Table 4. First ionisation energy of some elements
Element	IE (eV)
Mn	7.43
Fe	7.90
Co	7.88
Ni	7.64
Cu	7.73
Zn	9.39